{"compound": "NiZrP", "space_group": "P63/mmc, #194", "method": "r²SCAN", "volume [Å³/atom]": 14.7}
{"compound": "ZnKP", "space_group": "P213, #198", "method": "r²SCAN", "formation energy [eV/atom]": -0.49}
{"compound": "clinopyroxene ZnCaGe2O6", "method": "r²SCAN", "density [g/cm³]": 4.82, "energy above competing phases [meV/atom]": 10, "cohesive energy [eV/atom]": 4.99}
{"compound": "r-boron nitride", "space_group": "R3m, #160", "system": "2D sheet, 3 layers", "method": "r2SCAN+rVV10", "cleavage energy [J/m2]": 0.41}
{"compound": "PdTi3O", "space_group": "Pm-3m, #221", "method": "r²SCAN", "largest atomic moment [μB]": 0.21, "magnetisation [T]": 0.17, "size of the spin polarisation at Fermi level [%]": 52, "lead of parallel spins over the best other order [meV per magnetic atom]": 13}
{"compound": "α-lithium metagallate", "measured": "LiGaO2 (Pna21): band gap = 5.6 eV (powder, optical band gap)", "method": "HSE06@PBE", "computed smallest direct gap [eV]": 5.901}
{"compound": "KAs4O6I", "space_group": "P6/mmm, #191", "method": "HSE06", "computed band gap [eV]": 3.57}
{"compound": "L12 Cu3Pd", "space_group": "Pm-3m, #221", "method": "PET-OMAD-S (machine-learned potential)", "bulk modulus [GPa]": 165}
{"compound": "dolomite-type Mg0.5Cd0.5CO3", "method": "r²SCAN", "density [g/cm³]": 4.14, "cohesive energy [eV/atom]": 5.37}
{"compound": "Sn3ZnBa", "space_group": "I4mm, #107", "method": "r²SCAN", "net magnetic moment [μB/atom]": 0.00}
{"compound": "ordered Rb0.5Li0.5F", "space_group": "Fd-3m, #227", "method": "PBE", "formation energy [eV/atom]": -2.66}
{"compound": "SrLi2As2", "space_group": "I4/mmm, #139", "method": "r²SCAN", "density [g/cm³]": 4.07, "energy above competing phases [meV/atom]": -13, "cohesive energy [eV/atom]": 3.13}
{"compound": "AgReO4", "space_group": "I-42m", "method": "HSE06", "computed least direct gap [eV]": 3.25}
{"compound": "AlPO4 (aluminium orthophosphate)", "space_group": "Cc, #9", "method": "r²SCAN", "net magnetic moment [μB/atom]": 0.00}
{"compound": "Pt2Cs3Ge2Br", "space_group": "Cmcm, #63", "system": "wavelength: 633, thickness: 10", "method": "r2SCAN+rVV10, from the optical spectrum", "plasma energy of the free electrons [eV]": 2.52}
{"compound": "TiTl2O3", "space_group": "Cmcm, #63", "method": "r²SCAN", "formation energy [eV/atom]": -2.00}
{"compound": "spessartine (Al2Mn3Si3O12)", "measured": "shear modulus = 93.35 GPa (garnet, 298 K, Hill average from single-crystal constants, resonance)", "method": "r2SCAN+U", "shear modulus [GPa]": 95, "Young's modulus [GPa]": 242}
{"compound": "TiSiC2", "space_group": "P3m1, #156", "method": "PET-MAD-S 1.6 (machine-learned potential)", "shear modulus (Hill average) [GPa]": 97.26, "Young's modulus (Hill average) [GPa]": 249.0, "elastic constant C11 [GPa]": 355.0, "elastic constant C12 [GPa]": 126.8, "elastic constant C13 [GPa]": 127.8, "elastic constant C33 [GPa]": 248.3}
{"compound": "zinc-blende CdTe", "space_group": "F-43m", "system": "+1.2% biaxial strain in the (001) plane", "measured": "unstrained CdTe (cubic, F-43m): Debye temperature = 162 K (300 K); unstrained CdTe (zincblende, F-43m): Poisson's ratio = 0.41, longitudinal speed of sound = 3.4 km/s (300 K), transverse speed of sound = 1.7 km/s (300 K)", "method": "PBEsol", "Poisson's ratio (Hill average)": 0.342, "longitudinal speed of sound in a polycrystal [km/s]": 3.186, "transverse speed of sound in a polycrystal [km/s]": 1.562, "elastic Debye temperature [K]": 160.4}
{"compound": "HfWB4", "space_group": "Immm", "method": "PBEsol", "volume [Å³/atom]": 9.1}
{"compound": "BiO(IO3) (bismuthyl iodate)", "space_group": "Pca21, #29", "method": "r2SCAN+D4", "static dielectric constant": 29.4}
{"compound": "Ce3GeO8", "space_group": "I-42m, #121", "method": "r²SCAN", "formation energy [eV/atom]": -3.19}
{"compound": "Li3LuF6", "space_group": "C2/m", "method": "r2SCAN+rVV10", "lowest optical vibration at Γ [cm⁻¹]": 115, "highest vibration at Γ, with the longitudinal shift [cm⁻¹]": 651}
{"compound": "Zn4Ag2NiYb2", "space_group": "Cm, #8", "method": "PBEsol, quasi-harmonic to first order", "mean linear thermal expansion at 300 K by PBEsol [10⁻⁶/K]": 18.3, "mean Grüneisen parameter at 300 K by PBEsol": 1.94, "thermal pressure coefficient at 300 K by PBEsol [MPa/K]": 4.76}